DFT results

[PBEsol] cubic cadmium difluoride, uniaxial strain ε = -3% along [001]: ρ_calc = 6.513 g/cm³, ⟨d_NN⟩ = 2.319 Å, min. F–1NN distance = 2.319 Å, longest F–X distance (X = first-shell neighbor) = 2.319 Å, average lateral strain = 0.871 %; vs expt.: unstrained CdF2 (Fm-3m): density 6.33 g/cm³ (298 K)
[r2SCAN+rVV10] Hf₂NCl₂ in R3̄m, rhombohedral: ρ_calc = 8.49 g/cm³, E_compound − E_competing phases = 65 meV per atom, cohesive energy of the solid = 6.06 eV atom⁻¹, electronic density of states at the Fermi level N(E_F) = 0.21 per eV per atom
[r2SCAN] Li₂MgSiO₄ (lithium magnesium orthosilicate) in I4̄, tetragonal: V/N = 10.2 Å³/atom; vs expt.: Li2MgSiO4 (P21/c): volume 10.51 Å³/atom (diffraction)
[r2SCAN] CsSb(BO₃)₂ in R3̄c, rhombohedral: ρ_calc = 4.27 g/cm³, E_compound − E_competing phases = 4 meV per atom, cohesive energy of the solid = 5.47 eV atom⁻¹